composition	volume of the conventional unit cell (measured) [Å³]
BaTiO3 (tetragonal perovskite, P4mm, Z = 1, 298 K, diffraction)	64.16
Ni3V2O8 (orthorhombic kagome staircase, Cmce, 52 atoms per cell, 300 K, Cmca setting, powder XRD)	556.1
ScH3NCl3 (P-1, Z = 4, diffraction)	548.3
Cd2SnO4 (alloy, Fd-3m, 56 atoms per cell, powder XRD)	772.9